compound	space group	experiment	method	result
Ag(AsF6)F	Pnma, No. 62	-	r²SCAN	highest spin moment in any atom-centred sphere 0.47 Bohr magnetons; min E(other magnetic orders) − min E(altermagnetic orders) -1.0 meV per magnetic atom
Ta2VS6	Cm, No. 8	-	r2SCAN+rVV10	highest spin moment in any atom-centred sphere 1.41 Bohr magnetons
TiV4Si3	I4/mcm, No. 140	-	r²SCAN	highest spin moment in any atom-centred sphere 0.81 Bohr magnetons; mean spin splitting ⟨ΔE_s⟩ of the filled bands (topmost 1 eV) 0.020 eV; avg. spin splitting (CBM to CBM + 1 eV) 0.029 eV; max. current spin polarization P_max 0.0 %
Ti2CrPd9	P4/mmm, No. 123	-	r²SCAN	highest spin moment in any atom-centred sphere 3.52 Bohr magnetons
AgPd(SO4)2	C2/m, No. 12	-	r²SCAN	highest spin moment in any atom-centred sphere 0.68 Bohr magnetons
ScMn2B6	Immm, No. 71	-	r²SCAN	highest spin moment in any atom-centred sphere 1.78 Bohr magnetons
Cr4Ga2CN	P-3m1, No. 164	-	r²SCAN	highest spin moment in any atom-centred sphere 2.23 Bohr magnetons
MnGaGe	P4/nmm, No. 129	ordered moment = 1.66 μB (Cu2Sb type, for Mn, M(I) site)	r²SCAN	highest spin moment in any atom-centred sphere 3.42 Bohr magnetons
Cs2Cu3InF12	C2/m, No. 12	-	r²SCAN	highest spin moment in any atom-centred sphere 1.01 Bohr magnetons
BaAuNpTe3	Cmcm, No. 63	-	r2SCAN+rVV10	highest spin moment in any atom-centred sphere 3.84 Bohr magnetons; mean spin splitting ⟨ΔE_s⟩ of the filled bands (topmost 1 eV) 0.092 eV; avg. spin splitting (CBM to CBM + 1 eV) 0.065 eV
K2Ni2TeO6	C2/m, No. 12	-	r2SCAN+U	highest spin moment in any atom-centred sphere 1.70 Bohr magnetons
Mn5Ge3	I4/mcm, No. 140	Mn5Ge3 (P63/mcm): ordered moment = 3.32 μB (for Mn, roughly, the larger of two Mn sites, at 5 K, by neutron diffraction, on a powder)	r²SCAN	highest spin moment in any atom-centred sphere 3.52 Bohr magnetons; min E(other magnetic orders) − min E(altermagnetic orders) -41 meV per magnetic atom
LaFeO3	Imma	LaFeO3 (orthorhombic perovskite, Pnma): ordered moment = 4.6 μB (for Fe)	r2SCAN+U	highest spin moment in any atom-centred sphere 3.92 Bohr magnetons; mean spin splitting ⟨ΔE_s⟩ of the filled bands (topmost 1 eV) 0.041 eV; avg. spin splitting (CBM to CBM + 1 eV) 0.014 eV; min E(other magnetic orders) − min E(altermagnetic orders) 66 meV per magnetic atom
CrFeRh2	Pmmm, No. 47	-	r²SCAN	highest spin moment in any atom-centred sphere 3.23 Bohr magnetons
ytterbium chromite orthochromite	-	ordered moment = 2.8 μB (orthorhombic perovskite, for Cr, neutron diffraction)	r2SCAN+U	highest spin moment in any atom-centred sphere 2.33 Bohr magnetons; mean spin splitting ⟨ΔE_s⟩ of the filled bands (topmost 1 eV) 0.011 eV; avg. spin splitting (CBM to CBM + 1 eV) 0.005 eV; min E(other magnetic orders) − min E(altermagnetic orders) 0.0 meV per magnetic atom
Ag6RuF12	R-3, No. 148	-	r²SCAN	highest spin moment in any atom-centred sphere 1.34 Bohr magnetons
BeVF4	Cmcm, No. 63	-	r2SCAN+U	highest spin moment in any atom-centred sphere 2.26 Bohr magnetons; min E(other magnetic orders) − min E(altermagnetic orders) -0.5 meV per magnetic atom
SrMn2Cl6	P-31m, No. 162	-	r2SCAN+U+rVV10	highest spin moment in any atom-centred sphere 4.50 Bohr magnetons
Sc2Mn4Fe3C3	C2/c, No. 15	-	r²SCAN	highest spin moment in any atom-centred sphere 2.93 Bohr magnetons; min E(other magnetic orders) − min E(altermagnetic orders) -59 meV per magnetic atom
Y2MoMnSi2C	Cm, No. 8	-	r²SCAN	highest spin moment in any atom-centred sphere 2.22 Bohr magnetons
Li3CaMnN3	R-3	-	r²SCAN	highest spin moment in any atom-centred sphere 1.62 Bohr magnetons
V3PdPt4	Pmmm, No. 47	-	r²SCAN	highest spin moment in any atom-centred sphere 1.69 Bohr magnetons
Y2Co3NiAs4	P-4m2, No. 115	-	r²SCAN	highest spin moment in any atom-centred sphere 1.33 Bohr magnetons